- monoclinic InTaO4 (space group C2/m), holes: HSE06 + SOC Seebeck coefficient α for a doping density of 1e+18/cm³ at 900 K 829 μV/K, Seebeck coefficient α for a doping density of 1e+19/cm³ at 900 K 631 μV/K, Seebeck coefficient α for a doping density of 1e+20/cm³ at 900 K 433 μV/K, Seebeck coefficient α for a doping density of 1e+21/cm³ at 900 K 240 μV/K
- YAlO3 (space group Pnma): DFT-PBEsol volume 10 Å³/atom [observed: YAlO3 (P63/mmc): volume 12.34 Å³/atom (diffraction)]
- orthorhombic K2PrI5 (space group Pnma): r2SCAN and r2SCAN+rVV10 static k value 8
- Pd, +1.6% biaxial strain in the (110) plane, other dimensions held: DFT-PBEsol D(E) averaged from about 0.2 eV below to about 0.2 eV above E_F 2.303 states/eV per atom, mean magnitude of the group velocity on the Fermi surface 2.872 10⁵ m/s, ħω_p (directional average) 7.241 eV, directionally averaged resistivity–mean free path product 4.184 10⁻¹⁶ Ω m², E_strain 10.18 meV atom⁻¹, mean in-plane stress σ_∥ (positive = tensile) 6.517 GPa [observed: unstrained Pd (Fm-3m): plasma energy 6.5 eV (crystalline, Drude range up to 0.16 eV, damping 0.16 eV, optical)]
- orthorhombic Ca3SiO (space group Pnma), (100) surface, Ca termination above CaSiO, from the bulk band edges: DFT-r2SCAN (remark: The ionisation energy lies outside the usual range, so it may be wrong) valence band maximum below the vacuum level 1.7 eV
- monoclinic Cs2K3TlI6 (space group C2/m): r2SCAN+rVV10 formation energy from the elements -1.5 eV/atom
- R3c LiTaO3(11-20) on Pm-3m LaAlO3(110): r2SCAN+rVV10 separation work 3.05 J/m^2, closest atomic contact across the interface 1.88 Å, interface dipole barrier 0.57 eV
- triclinic In11GaGe6Te36 (space group P1), no spin: r2SCAN+rVV10 density 5.22 g cm⁻³, cohesive energy per atom 2.86 eV/atom
- monoclinic Ca2ScCrO6 (space group P2_1/c): r2SCAN+U number of electrons in occupied 3d states per Sc atom 1.3, Sc 3d-band center vs. VBM (occupied states) -3.10 eV, number of electrons in occupied 3d states per Cr atom 3.9, Cr 3d-band center vs. VBM (occupied states) -4.04 eV, number of electrons in occupied 2p states per O atom 5.0, O 2p-band center vs. VBM (occupied states) -2.60 eV
- tetragonal NiAu (space group P4/nmm), (001) surface, 6.9 Å film: r2SCAN+rVV10 surface energy σ 1.3 J/m^2
- tetragonal FeGa3 (space group P4_2/mnm): DFT-r2SCAN electron Fröhlich parameter α_e 0.402, electron polaron binding energy 14 meV, electron polaron mass 1.1 mₑ, hole Fröhlich parameter α_h 0.601, hole polaron binding energy 21 meV, average LO phonon energy 34 meV
- hexagonal ScRh6As4 (space group P-6m2): DFT-r2SCAN bulk modulus B 198 GPa
- TiAl3-type Pd3In (space group I4/mmm): vdW-DF2 D(E) averaged from about 0.2 eV below to about 0.2 eV above E_F 0.418 states/eV per atom, mean magnitude of the group velocity on the Fermi surface 6.305 10⁵ m/s
- Na2Ho2SnGe3Te8 (space group Pm): DFT-HSE06 (remark: 4f levels left out) computed E_gap 1.0 eV
- CrTa2Se4 (space group C2/m): DFT-r2SCAN elastic modulus c46 -1.2 GPa
- orthorhombic ZnB4O7 (space group Cmcm): DFT-r2SCAN E_above_hull 22 meV atom⁻¹, cohesive energy per atom 6.26 eV/atom, density 4.05 g cm⁻³